Crystal; Space group; System; expt.; Method; Remark; Result
Hf₃Ti₂In₃; P6₃/mcm, hexagonal; (101̄0) face, t_film = 14.2 Å; -; HSE12s; -; calculated band gap 0.0 eV
Ba₅In; P4/mmm, tetragonal; (100)-plane biaxial strain: +2.4%, cell clamped out of plane; -; HSE; -; lowest optical phonon at the zone centre (negative if imaginary) 19.81 cm⁻¹
ordered Ta₀.₅Nb₀.₅I₃Br; C2, monoclinic; uniaxial [010] strain of -0.75%; -; HSE06+D3; -; calculated band gap 0.9 eV
CuMoO4-III; P-1; -; bulk modulus = 68 GPa (γ, powder, third-order Birch-Murnaghan fit, B0' = 3.1, high-pressure XRD); r²SCAN; -; "highest mode slope 1.4 cm-1/GPa; highest mode Gruneisen parameter 0.12; bulk modulus 76 GPa"
RbMnRu₂O₈; P1̄, triclinic; -; -; r2SCAN shifted to the HSE06 gap; -; "calculated onset above band gap 0.09 eV; onset of direct absorption at 10 per μm 1.99 eV; direct absorption at 589 nm 30 per μm; efficiency of an ideal solar cell 0.5 μm thick by direct absorption 23.9 %"
Sr₂Al₂Ge₂P; C2/m, monoclinic; -; -; r²SCAN; -; "field gradient Vzz (Sr) 6.32 ×10²¹ V/m²; field gradient's asymmetry (Sr) 0.10; quadrupole coupling size (Sr) 46.6 MHz; highest NQR line (Sr) 7.76 MHz; field gradient Vzz (Al) -0.45 ×10²¹ V/m²; field gradient's asymmetry (Al) 0.85"
LaCuTa2O7Cl; P4/mmm; -; -; r²SCAN; -; "electron density of states mass 4.8 m_e; effective density of conduction states at 300 K 2.6e+20 per cm³; distance to the next conduction band of its spin 0.76 eV; hole mass 1.2 m_e; hole density of states mass 3.2 m_e; effective density of valence states at 300 K 1.4e+20 per cm³"
Co₂Ir₃; R3̄m, rhombohedral; -; -; r²SCAN; -; largest spin moment within a sphere 2.01 μB
LiMg12Ni4TcO18; P4/nmm; (110) surface, on: cation; -; r2SCAN+U; -; "adsorption energy of CO on a metal or metalloid ion -0.42 eV; adsorption energy of H2O on a metal or metalloid ion -0.67 eV; adsorption energy of CO on a metal or metalloid ion less that of H2O 0.26 eV"
Hf₂RhAu; P4/mmm, tetragonal; -; -; GGA-PBEsol; -; bulk modulus 167 GPa
L12 Fe3Pt; Pm-3m; -3% biaxial strain in the (111) plane; unstrained Fe3Pt (Pm-3m): volume = 12.97 Å³/atom (diffraction); DFT-LDA; doubtful; volume 10 Å³ per atom
BaO(100) (Fm3̄m)/SnO₂(100) (P4₂/mnm) interface; -; -; -; r2SCAN+rVV10; -; "work of separation 0.645 J/m²; shortest distance across 2.86 Å; interface dipole -2.53 eV"
BiInS; C2/m, monoclinic; temp. 600 K; -; r2SCAN+rVV10; -; "median speed (heat carriers along the worst direction) 0.91 km/s; median lifetime (heat carriers along the worst direction) 23 ps"
MnIn₂SnO₆; R3̄, rhombohedral; -; -; r2SCAN+U; -; "electron mass (in the ab plane) 0.25 m_e; electron mass (along c) 0.33 m_e"
NaPrO₂; I4₁/amd, tetragonal; Mg-for-Pr substitution (MgPr); -; r2SCAN with HSE06 band edges; "further charges may be stable; 4f levels left out"; "transition level above valence band (0/-1) 1.18 eV; transition level below conduction band (0/-1) 3.56 eV"
ordered Cs₀.₅K₁.₅ZnSe₂; Cm, monoclinic; -; -; DFT-LDA; doubtful; hole mass (harmonic mean over directions) 1.322 m_e